Simulation summary

HSE06 hybrid DFT predicts that SnSi3Ge6 (Cm) (at 8 GPa) has a volume per atom of 21.1 Å³/atom. HSE06 hybrid DFT gives KRuO₃ (R3̄) a volume per atom of 14.5 Å³/atom. PET-OMat-S (machine-learned potential) predicts that Mg₂CrN₃ (C2/c) has a volume per atom of 11.3 Å³/atom. r2SCAN meta-GGA gives TiTaNbCo (F-43m) a volume per atom of 15.3 Å³/atom. DFT (PBEsol) predicts that IrPt₄ (I4/m) has a volume per atom of 14.8 Å³/atom. r2SCAN meta-GGA gives MgMo₃S₄ (P1̄) a volume per atom of 17.7 Å³/atom. r²SCAN+D3(BJ) predicts that Nb₂Se (P4/nmm) (-2% biaxial strain in the (001) plane) has a volume per atom of 18.3 Å³/atom. Measurements on unstrained Nb2Se (C2/m) find a volume of 18.51 Å³/atom (diffraction). r2SCAN meta-GGA gives Cd₃InGa₂Sb₃S₃ (Cm) a volume per atom of 28.2 Å³/atom.